{"formula": "TiAl", "sg": "#194", "xc": "DFT (PBEsol)", "elastic Debye temperature [K]": 449.9}
{"formula": "NiAs-type PtSb", "sg": "#194", "xc": "r2SCAN meta-GGA", "elastic Debye temperature [K]": 202.1}
{"formula": "SrGaSnH", "sg": "P3m1", "case": "+0.8% biaxial strain in the (0001) plane", "xc": "DFT (PBEsol)", "elastic Debye temperature [K]": 293.1}
{"formula": "anti-NiAs-type niobium mononitride", "xc": "DFT (PBEsol)", "elastic Debye temperature [K]": 756.5, "measured": "NbN (hexagonal epsilon-NbN, P63/mmc): Debye temperature 738 K (ceramic, 300 K, from elastic constants, ultrasonic interferometry)"}
{"formula": "NaRb3Br4", "sg": "#221", "xc": "PET-OMAD-S (machine-learned potential)", "elastic Debye temperature [K]": 151.8}
{"formula": "CuAu-ordered AlGaAs2", "xc": "GFN1-xTB (tight binding)", "elastic Debye temperature [K]": 299.8}
{"formula": "Al2CuNi", "sg": "#123", "xc": "DFT-LDA", "elastic Debye temperature [K]": 523.2}
{"formula": "cristobalite-type boron arsenate", "sg": "#82", "case": "at 9 gigapascals", "xc": "DFT (PBEsol)", "elastic Debye temperature [K]": 503.0}